Simulation summary

Compound  Symmetry  System  Functional  Remark  Result  experiment
Cd2AuInTe4  Pmn2_1  -  r²SCAN+rVV10  -  E_f -0.36 eV per atom  -
Mg6GeO8  Fm-3m  +1.6% biaxial strain in the (001) plane  MACE-MPA-0 (machine-learned potential)  -  volume per atom 10.4 A^3/atom  -
Sc4Co7Ge6  Im-3m  -  r²SCAN  -  total magnetic moment per atom 0.00 μB per atom  -
ScTe3  Cmcm  (010) slab  r²SCAN+rVV10  -  surface energy σ 0.19 J m⁻²  -
Y8ZnSe4S3  R-3m  -  r²SCAN  -  Y 4d orbital occupancy per atom 2.2; Zn 3d orbital occupancy per atom 9.9; centre of gravity of the occupied Zn 3d states with respect to the Fermi energy -7.26 eV; Se 4p orbital occupancy per atom 4.6; centre of gravity of the occupied Se 4p states with respect to the Fermi energy -4.85 eV; S 3p orbital occupancy per atom 4.6  -
Hf3NbCu4  P4/mmm  -  PBEsol  -  E_f -0.03 eV per atom  -
BaAu2SnS4  C222_1  -  r²SCAN+rVV10  -  vib. free energy (50 K) 30 meV per atom; vib. free energy (100 K) 24 meV per atom; vib. free energy (200 K) 0.0 meV per atom; vib. free energy (298 K) -35 meV per atom; vib. free energy (600 K) -183 meV per atom; vib. free energy (1000 K) -439 meV per atom  -
Zn3BeS4  I-42m  N(S) center  r²SCAN with HSE06 band edges  further charges may be stable  (-1/+1) defect level above the top of the valence band 0.51 eV; (-1/+1) defect level below the bottom of the conduction band 3.49 eV  -
Hg3CdTe4  P-43m  -  r²SCAN+rVV10  -  DOS(EF) 0.002 per eV per atom  -
Na2YbCdSb2  Pmc2_1  -  HSE06+SOC  -  ni(600 K) 7.4e+16 per cm³; ni(900 K) 1.8e+18 per cm³  -
NaTlGeO4  Pnma  -  r²SCAN  -  Tl 6s orbital occupancy per atom 0.8; centre of gravity of the occupied Tl 6s states with respect to the top of the valence band -5.10 eV; Tl 6p orbital occupancy per atom 0.7; centre of gravity of the occupied Tl 6p states with respect to the top of the valence band -2.75 eV; Ge 4s orbital occupancy per atom 0.6; centre of gravity of the occupied Ge 4s states with respect to the top of the valence band -6.26 eV  -
Mn  R-3m  -  PBEsol  -  volume per atom 10.3 A^3/atom  Mn (I-43m): volume = 12.20 Å³/atom (diffraction)
Nb4C3N  P2/c  -  r²SCAN  -  reflectance at 450 nm 39 %; reflectance at 550 nm 60 %; reflectance at 633 nm 70 %; reflectance at 650 nm 72 %  -
Pd5Pb  C2/m  -  r²SCAN  -  G 33 GPa; Young's modulus 92 GPa  -
NZP-type CaTi4(PO4)6  -  -  r²SCAN  -  electron effective mass along c 15 m0  -
ZnInGaSe4  I-4  hole carriers  r²SCAN+SOC  -  peak thermoelectric power factor per relaxation time at room temperature for a thermopower magnitude of 100 μV/K or more 8.8 ×10¹⁰ W/(m K² s)  -
Y11Al2Ge8  I4/mmm  -  r²SCAN  metallic, and in good metals electrons carry most of the heat  K/G 1.71; longitudinal sound velocity vL 5.02 km/s; shear sound velocity 2.88 km/s; average speed of sound 3.20 km/s; Debye temperature 332 K; κph,min 0.73 W/m·K  -
LaAlUO6  P-31c  -  r²SCAN shifted to the HSE06 gap  -  no(589 nm) 2.07; refractive index nc at 589 nm 1.98  -
Sr3Te2S  I4/mmm  Te(S) center, in the growth that favours it most  r²SCAN+rVV10 with HSE06 band edges  Its formation energy is below zero at every Fermi level, so either the crystal takes up this defect in bulk, or a competing phase that would limit it isn't listed  E_form (EF at midgap) -0.35 eV  -
HgSbAs  R3m  -  r²SCAN+rVV10  -  wavelength of the dip in R(λ) 400 nm; reflectance at the dip 51 %  -
InTaSe2  P-6m2  -  r²SCAN  -  mean In Bader volume 28.1 Å³; mean Ta Bader volume 14.2 Å³; mean Se Bader volume 25.0 Å³  -
Y3Se2S  Immm  -  r²SCAN+rVV10  -  E_f -2.12 eV per atom  -
Cu2NiTe3  P21/m  -  r²SCAN+rVV10  -  Te 5p orbital occupancy per atom 4.3; centre of gravity of the occupied Te 5p states with respect to the Fermi energy -3.32 eV  -
Ca2Cu2Sn  Cmmm  -  r²SCAN  -  E_f -0.34 eV per atom  -
Tb2Cu(SO4)2(TeO3)2  P-1  -  r²SCAN  -  hole effective mass mh* at 11° from [010] 45 m0  -
AlWO4  C2/m  -  r²SCAN  -  E_f -2.71 eV per atom  -
orthorhombic SrSnO3  Pnma  interstitial H  a hydrogen-like model (on r²SCAN's band mass)  a hydrogen-like estimate  donor CTL below the CB minimum 0.02 eV; deepest defect level measured from the nearest band edge 0.02 eV  -
MgBe2Te3  Cc  -  perturbation theory (r²SCAN)  -  high-frequency dielectric constant used as input to AMSET 6.3  -
MgZrPt2  Fm-3m  (110) slab, MgZrPt2-terminated, with MgZrPt2 beneath  r²SCAN  -  surface energy σ 1.38 J m⁻²  -
C9H3F5O2  P-1  -  r²SCAN+rVV10  -  F 2p orbital occupancy per atom 5.2; centre of gravity of the occupied F 2p states with respect to the top of the valence band -6.22 eV  -
Mn7Pd9  I4/mmm  at 12 GPa  PBEsol+DMFT  not the ground state  maximum long-time d-shell magnetic moment in the paramagnetic phase 3.985 μ_B; largest instantaneous d-shell magnetic moment 4.069 μ_B  -
Sc2GaC MAX phase  -  -  r²SCAN  -  3d-projected local density of states at the Fermi level per eV per scandium atom 0.47; 4s-projected local density of states at the Fermi level per eV per gallium atom 0.045; 4p-projected local density of states at the Fermi level per eV per gallium atom 1.07; 2p-projected local density of states at the Fermi level per eV per carbon atom 0.079  -